formula & symmetry & case & method & volume [Å³/atom] & experiment \\
\hline
orthorhombic Cs$_{2}$CdBr$_{3}$Cl & Immm & - & r2SCAN+rVV10 & 36 & - \\
rhombohedral CaEuPBr & R3m & - & r2SCAN+rVV10 & 28 & - \\
trigonal Fr$_{2}$HfCl$_{6}$ & P$\bar{3}$m1 & - & PBEsol & 31 & - \\
tetragonal Si$_{2}$H$_{2}$S$_{3}$ & P$\bar{4}$2$_{1}$c & - & r2SCAN+D4 & 19 & - \\
cubic TaMnFeGa & F$\bar{4}$3m & - & r2SCAN & 14 & - \\
monoclinic Na$_{3}$Sc$_{2}$SbTe$_{6}$ & C2/m & - & r2SCAN+rVV10 & 29 & - \\
rhombohedral Cd$_{3}$Hg$_{2}$STe$_{4}$ & R3m & - & Stillinger-Weber (force field) & 32 & - \\
orthorhombic Y$_{2}$NiSiO$_{6}$ & Pnma & - & r2SCAN+U & 13 & - \\
rhombohedral Y$_{3}$Ir$_{7}$B$_{2}$ & R$\bar{3}$m & - & r2SCAN & 16 & - \\
monoclinic Ga$_{3}$P$_{2}$As & C2/m & - & PBEsol & 21 & - \\
tetragonal cesium tetrafluoroaluminate & I4/mcm & - & r2SCAN & 16 & CsAlF4 (P-62m): volume 16.12 Å³/atom (diffraction) \\
trigonal Al$_{2}$NP & P3m1 & pressurized to 3 GPa & HSE06 & 15 & - \\
cubic Sr$_{8}$O & Fm$\bar{3}$m & - & r2SCAN & 47 & - \\
orthorhombic Na$_{3}$VB$_{6}$O$_{13}$ & P2$_{1}$2$_{1}$2$_{1}$ & - & vdW-DF2 & 11 & volume 10.77 Å³/atom (273 K, diffraction) \\
trigonal Ta$_{3}$Zr$_{2}$CN$_{4}$ & P3m1 & - & HSE06 & 11 & - \\
tetragonal NbIrGa$_{5}$ & P4/mmm & pressurized to 5 GPa & r2SCAN & 16 & - \\
Mg$_{0.756}$Pb$_{0.244}$Se & Fm$\bar{3}$m & disordered solid solution & r2SCAN+rVV10 & 23 & - \\
hexagonal CaAgP & P6$_{3}$/mmc & - & HSE06 & 21 & CaAgP (P-62m): volume 19.93 Å³/atom (diffraction) \\
MgZnMo2P4 & P-3m1 & - & MACE-MPA-0 (machine-learned potential) & 16 & - \\
monoclinic ordered CuSe$_{1.5}$S$_{0.5}$ & Pm & - & r2SCAN & 19 & - \\
cubic ErOs & Pm$\bar{3}$m & - & PBEsol & 18 & - \\
orthorhombic MoPt & Pmma & -0.5% [001] uniaxial strain & HSE06 & 15 & - \\
tetragonal LaRu$_{2}$Si$_{2}$ & I4/mmm & - & r2SCAN & 18 & - \\
orthorhombic Na$_{2}$FeBr$_{4}$ & Cmmm & - & SevenNet-0 (machine-learned potential) & 29 & - \\
cubic trimanganese silicide & Fm$\bar{3}$m & - & r2SCANh & 14 & volume 11.71 Å³/atom (diffraction) \\
monoclinic La$_{6}$BiSb$_{5}$ & C2/m & - & r2SCAN+rVV10 & 35 & - \\
cubic WIrNi$_{4}$ & F$\bar{4}$3m & (001) plane strained biaxially by -0.5% & PBEsol & 11 & - \\
monoclinic Ba$_{2}$Zn$_{3}$CdO$_{6}$ & C2 & - & MACE-MPA-0 (machine-learned potential) & 15 & - \\
orthorhombic CuGeNO & Pmmn & - & PBEsol & 10 & - \\
cubic V$_{3}$W & Fm$\bar{3}$m & - & r2SCAN & 14 & - \\
tetragonal BaAu$_{4}$Al$_{8}$Ge & P4mm & - & r2SCAN & 20 & - \\
monoclinic K$_{2}$AmCl$_{8}$ & C2/m & - & r2SCAN+rVV10 & 31 & - \\